Computed values

[PBEsol+DMFT] Ti₃Fe₂Pd in P4/mmm, #123: Sommerfeld parameter γ = 14.868 mJ/(mol K²)
[PBEsol+DMFT] NbCu2 in P6/mmm: Sommerfeld parameter γ = 2.169 mJ/(mol K²)
[PBEsol+DMFT] SrRhGeSi2 in I4mm: Sommerfeld parameter γ = 4.765 mJ/(mol K²)
[PBEsol+DMFT] NiLi₆ in C2/m, #12: Sommerfeld parameter γ = 7.441 mJ/(mol K²)
[PBEsol+DMFT] Sc4Ti2MgZnN2 in I4/mmm: Sommerfeld parameter γ = 13.95 mJ/(mol K²)
[PBEsol+DMFT] TiSiTa₂C₄ in P2/m, #10: Sommerfeld parameter γ = 6.360 mJ/(mol K²)
[PBEsol+DMFT] Co₅Ir in P4/mmm, #123, -1.5% isotropic strain within the (001) plane: Sommerfeld parameter γ = 62.82 mJ/(mol K²)
[PBEsol+DMFT] NbCd₂Ag in P4/mmm, #123: Sommerfeld parameter γ = 5.928 mJ/(mol K²)
[PBEsol+DMFT] CuCoP in P4/nmm, #129: Sommerfeld parameter γ = 7.854 mJ/(mol K²)
[PBEsol+DMFT] Mn₂Fe₃ in Fmmm, #69, 12 GPa: Sommerfeld parameter γ = 89.45 mJ/(mol K²)
[PBEsol+DMFT] VGeAs in I4mm: Sommerfeld parameter γ = 5.661 mJ/(mol K²)
[PBEsol+DMFT] Pd₇Pb in Fm3̄m, #225: Sommerfeld parameter γ = 17.776 mJ/(mol K²)
[PBEsol+DMFT] PdAu₄Ag₃ in I4/mmm, #139, +2.4% equibiaxial strain in (001), other strain components zero: Sommerfeld parameter γ = 5.256 mJ/(mol K²)
[PBEsol+DMFT] CoAg in R3̄m, #166, +1.6% isotropic strain within the (0001) plane: Sommerfeld parameter γ = 100.74 mJ/(mol K²)
[PBEsol+DMFT] Sc₃CoIn₂ in P4/mmm, #123, (110) surface, 6.7 Å thick layer: Sommerfeld parameter γ = 17.724 mJ/(mol K²)
[PBEsol+DMFT] Nb₂GaP in R3̄m, #166, with the lattice vectors of Zr₂GaP: Sommerfeld parameter γ = 8.924 mJ/(mol K²)
[PBEsol+DMFT] CsNa₃La₂Ru₂O₁₂ in P4̄m2, #115: Sommerfeld parameter γ = 44.88 mJ/(mol K²)
[PBEsol+DMFT] Sr₃MnN₃ in P6₃/m, #176, +1% equibiaxial strain in (0001), other strain components zero: Sommerfeld parameter γ = 48.251 mJ/(mol K²)
[PBEsol+DMFT] Nb3Ga2C in P4132, (001) surface, 3.5 Å film: Sommerfeld parameter γ = 15.780 mJ/(mol K²)
[PBEsol+DMFT] TiPt₂Al₅ in I4/mmm, #139, -1.2% [100] uniaxial strain: Sommerfeld parameter γ = 6.984 mJ/(mol K²)
[PBEsol+DMFT] Ni₃In in P6₃/mmc, #194, -1.6% [11̄00] uniaxial strain: Sommerfeld parameter γ = 26.076 mJ/(mol K²); vs experiment: Ni3In (P63/mmc): Sommerfeld coefficient 51.6 mJ/(mol K²) (with the phonons' share taken from Ni₃Sn, at a low temperature, from the heat capacity, on a sintered polycrystal)
[PBEsol+DMFT] PdV₂S₆ in C2/m, #12: Sommerfeld parameter γ = 25.614 mJ/(mol K²)
[PBEsol+DMFT] Co3Pd2Ge3 in P3m1: Sommerfeld parameter γ = 36.152 mJ/(mol K²)
[PBEsol+DMFT] V2GaC in P63/mmc, +2% biaxial strain in the (0001) plane: Sommerfeld parameter γ = 6.508 mJ/(mol K²)